r2SCAN gives Tc$_{2}$SeS$_{3}$ (space group P-1) a ρ of 5.17 g/cm³, a decomposition energy (negative if stable) of 21 meV/atom and an energy of cohesion of 4.67 eV/atom.
r2SCAN gives LiGaSn (space group P6<sub>3</sub>mc) a ρ of 5.18 g/cm³, an energy of cohesion of 2.84 eV/atom and a DOS(E<sub>F</sub>) of 0.093 per eV per atom.
PBE predicts that Mg2ZrSiO6 (space group R3) has a volume per atom of 10.2 A^3/atom.
r2SCAN gives Ce<sub>2</sub>ON<sub>2</sub> (space group P-3m1) a volume per atom of 14.6 A^3/atom.
VASP (PBE, rigid bands) predicts that H|Ge1Si1|CH3 at +1% strain with 19×10¹² electrons per cm² has a Stark shift of the band gap of 35 meV, an applied gate voltage of 2.52 V and a SiO₂-equivalent thickness of the total gate capacitance of 1.68 nm.
In experiments on Cu2MnIn (Fm-3m), the density is 8.24 g/cm³ (Heusler). PBE gives Cu2MnIn (space group Fm-3m) a ρ of 8.26 g/cm³, a decomposition energy (negative if stable) of 95 meV/atom, an energy of cohesion of 3.23 eV/atom and a DOS(E<sub>F</sub>) of 0.36 per eV per atom.
r²SCAN+U, with Eu²⁺ and U = 5 eV predicts that EuSc₂O₄ (space group Cmcm, orthorhombic) (U: 5, valence: 2) has an uppermost filled 4f level position calculated with r2SCAN + Hubbard U of 2.3 eV and a r2SCAN+U energy of the lowest unoccupied 4f state of 12.8 eV.
r2SCAN predicts that LaEu3Pd4 (space group Im-3m) has an E<sub>form</sub> of -0.71 eV/atom.
r²SCAN+rVV10 gives the (1 1 1) facet of IrSn<sub>2</sub> (space group Fm-3m) a specific surface energy of 1.03 J m-2.
r²SCAN+rVV10, from the optical spectrum predicts that RaZnSbP (space group P4/nmm) has a plasma frequency of the Drude term of 4.57 eV.
Experimentally, CdTe (F-43m) has a band gap of 1.56 eV (0 K). PBEsol gives CdTe a theoretical min. direct gap of 0.644 eV.
r²SCAN+rVV10 predicts that ZrHg<sub>5</sub>Cd<sub>3</sub> (space group I4mm) has an E<sub>form</sub> of -0.04 eV/atom.
In experiments on HoNiSb (F-43m), the volume is 20.46 Å³/atom (diffraction). PBE predicts that half-Heusler HoNiSb has a volume per atom of 21.2 A^3/atom.
r2SCAN gives ErCd<sub>2</sub>In (space group Cmcm) a volume per atom of 23.1 A^3/atom.
r²SCAN+rVV10 predicts that K<sub>2</sub>AuAs (space group Cmcm) has a ρ of 5.08 g/cm³, a decomposition energy (negative if stable) of -58 meV/atom and an energy of cohesion of 2.78 eV/atom.
r²SCAN+D4 gives C2P8S8 (space group P-1) a magnetic moment of 0.00 μ_B/atom.
r2SCAN predicts that FeIr (space group I4<sub>1</sub>/amd) has a maximum local moment m<sub>max</sub> of 3.05 μB, a magnetic polarization J of 0.00 T, a magnitude of the spin polarization at the Fermi level of 0.0 % and a lowest energy among non-FM spin configurations, referenced to FM of -62 meV per magnetic atom.
linear response in PBEsol predicts that Ti<sub>2</sub>AsSe (space group P-6m2) has an electron-phonon coupling parameter λ<sub>el</sub>-ph of 0.34.
r2SCAN gives KLiZnTe<sub>2</sub> (space group I-4m2) an electronic part of the relative permittivity at the r²SCAN level of 5.48.
r²SCAN+rVV10 predicts that Li<sub>2</sub>Mn<sub>3</sub>Te<sub>4</sub> (space group P-3m1) has an E<sub>form</sub> of -0.73 eV/atom.
PBE predicts that AlBP2 (space group P3m1) (-1.5% uniaxial strain along [1-100]) has a volume per atom of 16.0 A^3/atom.
As measured, PdTe2 (P-3m1) has a volume of 23.90 Å³/atom (113 K, diffraction). optB88-vdW predicts that PdTe<sub>2</sub> (space group Pa-3) has a volume per atom of 25.1 A^3/atom.
r2SCAN gives U2Co2Sn (space group P4/mbm) (no spin) a ρ of 13.28 g/cm³, an energy of cohesion of 4.76 eV/atom and a DOS(E<sub>F</sub>) of 2.17 per eV per atom.
In the lab, SiC (2H wurtzite, P63mc) at ambient pressure shows a density of 3.2 g/cm³ (single crystal, X-ray density, X-ray diffraction). In the lab, SiC (2H, P63mc) at ambient pressure shows a = 3.081, c = 5.037 Å (300 K). PBEsol gives 2H-SiC (space group P63mc) (at 20 GPa) a cell parameter a of 2.998 Å, a lattice parameter c of 4.916 Å, a ρ of 3.480 g/cm³, an average distance from each atom to its closest neighbor of 1.835 Å, a shortest Si–neighbor distance in the first coordination shell of 1.835 Å and a d<sub>max</sub> from Si to its first coordination shell of 1.847 Å.
r2SCAN gives LiCuP<sub>2</sub>N<sub>4</sub> (space group I-4) a ρ of 4.16 g/cm³, a decomposition energy (negative if stable) of 11 meV/atom and an energy of cohesion of 4.54 eV/atom.
r2SCAN gives CsAlS<sub>2</sub> (space group C2/c) a magnetic moment of 0.00 μ_B/atom.
r2SCAN gives CaZnSi (space group P6<sub>3</sub>/mmc) a lowest plasma frequency ω<sub>p</sub> along any direction of 1.22 eV, a maximum plasma frequency over all directions of 1.67 eV, a r.m.s. velocity on the Fermi surface of 3.61 10⁵ m/s, a resistivity–MFP product of 92.3 10⁻¹⁶ Ω m², a best-axis ρλ product of 91.5 10⁻¹⁶ Ω m² and a ρλ along the worst axis of 94.0 10⁻¹⁶ Ω m².
HSE06 gives La<sub>2</sub>MnVO<sub>6</sub> (space group P2<sub>1</sub>/c) a maximum local moment m<sub>max</sub> of 4.15 μB, a magnetic polarization J of 0.00 T and a lowest energy among non-FM spin configurations, referenced to FM of -4 meV per magnetic atom.
r2SCAN predicts that the (0 1 0) facet of Li<sub>2</sub>Mo<sub>5</sub>Ni<sub>12</sub> (space group Immm) (spin-paired calculation) has a vacuum work function of 3.33 eV.
PBEsol+DMFT at 600 K gives BeMnSiO<sub>4</sub> (space group Pc) (double counting: following, kelvin: 600) a magnetic-ion character at the poorer band edge in DMFT, set to 0 if gapless or if a wide band determines the gap of 0.0 % and a mean long-time local moment on manganese in dynamical mean-field theory of 4.9 μB.
r2SCAN predicts that KAu<sub>3</sub>Sn<sub>3</sub> (space group Pmmn) has an E<sub>form</sub> of -0.27 eV/atom.
r2SCAN predicts that LiPrPtSn (space group Pnnm) (remark: 4f moments left out) has a magnetic moment of 0.00 μ_B/atom.